First-principles data

With DFT-PBEsol, we obtain for LiH (Fm-3m) (temperature: 300) a largest principal value of the PBEsol BTE lattice thermal conductivity tensor at 300 K of 25.96 W/(m·K), an orientation-averaged κph at 300 K with all elements monoisotopic, from PBEsol Boltzmann transport of 32.18 W/(m·K), a PBEsol-BTE ratio of four-phonon to total scattering for heat-transporting modes at T = 300 K of 14.3 %, a Λ50 (PBEsol phonon BTE, 300 K) of 27.5 nm, a κ_lat (a axis, 300 K, PBEsol BTE) of 25.96 W/(m·K) and a lattice thermal conductivity along the b axis at 300 K from the Boltzmann transport equation with PBEsol of 25.96 W/(m·K). When it is measured, the thermal conductivity is 15 W/(m K) (300 K).

With DFT-PBEsol, we obtain for SnGe4Te4Se (R3m) (temperature: 300) a largest principal value of the PBEsol BTE lattice thermal conductivity tensor at 300 K of 2.47 W/(m·K), an orientation-averaged κph at 300 K with all elements monoisotopic, from PBEsol Boltzmann transport of 2.33 W/(m·K), a PBEsol-BTE ratio of four-phonon to total scattering for heat-transporting modes at T = 300 K of 17.0 %, a Λ50 (PBEsol phonon BTE, 300 K) of 8.7 nm, a κ_lat (a axis, 300 K, PBEsol BTE) of 2.47 W/(m·K) and a lattice thermal conductivity along the b axis at 300 K from the Boltzmann transport equation with PBEsol of 2.47 W/(m·K).